DFT results

Within r2SCAN+D3(BJ)-ATM, In2AlP3 in P63mc, no. 186 is found to have a theoretical band gap of 1.61 eV.
Within r2SCAN meta-GGA, Li7TaO6 in R3, no. 146 is found to have a theoretical band gap of 5.01 eV.
Within r2SCAN meta-GGA, ZrIrSn in P-62c, no. 190 is found to have a theoretical band gap of 0.00 eV.
Within HSE06 hybrid DFT, Tl2Zn3RhF12 in C2/m, no. 12 is found to have a theoretical band gap of 1.70 eV.
Within evGW0@r2SCAN, RbKTe in P4/nmm, no. 129 is found to have a theoretical band gap of 3.67 eV.
silver aluminium telluride in I-42d, no. 122 was studied in HSEsol, where its theoretical band gap equals 2.09 eV. In experiments on AgAlTe2 (I-42d), the band gap is 2.3 eV.
Sr5CaO6 in C2/m was studied in PBEsol+D3, where its theoretical band gap equals 3.28 eV.
Within HSE06 hybrid DFT, ZrS4Cl6 in P-1, no. 2 is found to have a theoretical band gap of 2.20 eV.
Within r2SCAN meta-GGA, LaRuIr2Ga4 in R-3m, no. 166 is found to have a theoretical band gap of 0.00 eV.
Within HSE06 hybrid DFT, TaS3 in C2/m is found to have a theoretical band gap of 0.00 eV. As measured, TaS3 (orthorhombic, C2221) has a band gap of 0.14 eV (Peierls gap 2Δ of the charge-density-wave state).
A (010) slab of CdHg2Te3 in Cc, no. 9 (d_slab = 20.7 Å) was studied in PBEsol+D3, where its theoretical band gap equals 0.44 eV.
HgSc4P4Te in R3m, no. 160 (at the lattice parameters of HgIn4P4Te) was studied in AM05, where its theoretical band gap equals 0.24 eV.
BaZrPbO5 in C2/c, no. 15 (+1% (100) biaxial strain, out-of-plane dimension fixed) was studied in HSE06 hybrid DFT, where its theoretical band gap equals 2.67 eV.
Within BEEF-vdW, Zr3Ru3Si2Ge in P-62m, no. 189 (ordering with P-62m symmetry, 50% of pairs unlike) is found to have a theoretical band gap of 0.00 eV.
strontium hexafluorophosphate in P-4m2, no. 115 was studied in HSE06 hybrid DFT, where its theoretical band gap equals 10.21 eV.
TiTaCN in C2/m was studied in HISS, where its theoretical band gap equals 0.00 eV.
NiPtO4 in P-3m1, no. 164 ((1+1) SL) was studied in PBEsol+DMFT, where its theoretical band gap equals 0.00 eV.
Cr3Al in Pm-3n was studied in r2SCAN-L, where its theoretical band gap equals 0.00 eV.
BaBiO3 in Pm-3m (at 4.5 GPa) was studied in r2SCAN meta-GGA, where its theoretical band gap equals 0.00 eV.
CsCl-type thallium(I) chloride (after r2SCAN+rVV10 structural relaxation) was studied in r2SCAN0, where its theoretical band gap equals 3.68 eV. Experimentally, TlCl (Pm-3m) has a band gap of 3.2 eV (cubic).
beta-cristobalite-type GeO2 in I-42d was studied in HSE06 hybrid DFT, where its theoretical band gap equals 5.74 eV. When GeO2 (rutile, P42/mnm) is measured, the optical gap is 5.35 eV (direct-allowed transition).
Pd3CuNi2In6 in R-3, no. 148 (at the lattice parameters of Pd3CuAu2In6) was studied in HSE06 hybrid DFT, where its theoretical band gap equals 0.00 eV.
BaIrGeO6 in P312, no. 149 ((0001) in-plane biaxial strain of +1%) was studied in HSE06 hybrid DFT (remark: doubtful), where its theoretical band gap equals 1.05 eV.
Within HSE06 hybrid DFT, Ba6ThO8 in Fm-3m is found to have a theoretical band gap of 4.09 eV.